DFT results

[SevenNet-0 (machine-learned potential)] BaCaZnSb2 [Cmc21] (remark: without LO-TO splitting): top zone-centre optical mode = 156 cm⁻¹
[r²SCAN] ScCu₄Cd [F4̄3m] (remark: without LO-TO splitting): top zone-centre optical mode = 304 cm⁻¹
[r²SCAN] Ca₂Au [Cmce] (remark: without LO-TO splitting): top zone-centre optical mode = 175 cm⁻¹
[PBEsol] palmierite-type Ba₃Nb₂O₈ [R3̄m], (0001)-plane biaxial strain: -1.6% (remark: without LO-TO splitting): top zone-centre optical mode = 850 cm⁻¹
[SevenNet-l3i5 (machine-learned potential)] LaCuSnS3 [P21/m] (remark: doubtful: it relaxed to a cell whose proportions differ from the given one's by over 8%; without LO-TO splitting): top zone-centre optical mode = 281 cm⁻¹
[GFN1-xTB (tight binding)] In₅P₃As₂ [Imm2] (remark: without LO-TO splitting): top zone-centre optical mode = 345 cm⁻¹
[SevenNet-l3i5 (machine-learned potential)] CrPt₅ [P6̄2m] (remark: not the ground state; without LO-TO splitting): top zone-centre optical mode = 172 cm⁻¹
[r²SCAN] CsRbLi2Zn2O4 [C222], +2% uniaxial strain along [001], other dimensions held (remark: without LO-TO splitting): top zone-centre optical mode = 553 cm⁻¹
[PET-OMat-S (machine-learned potential)] Zn6S3Se2Te [P31m] (remark: without LO-TO splitting): top zone-centre optical mode = 282 cm⁻¹
[r²SCAN] wurtzite CdTe, pressure: 4 GPa (remark: without LO-TO splitting): top zone-centre optical mode = 165 cm⁻¹; vs expt.: CdTe (F-43m) at ambient pressure: highest zone-centre phonon = 141 cm⁻¹ (Raman scattering)
[r²SCAN] Sc₂NiP [Amm2] (remark: without LO-TO splitting): top zone-centre optical mode = 325 cm⁻¹
[LDA] Zr2SSeTe2 [P3m1], at 1.5 GPa (remark: without LO-TO splitting): top zone-centre optical mode = 301 cm⁻¹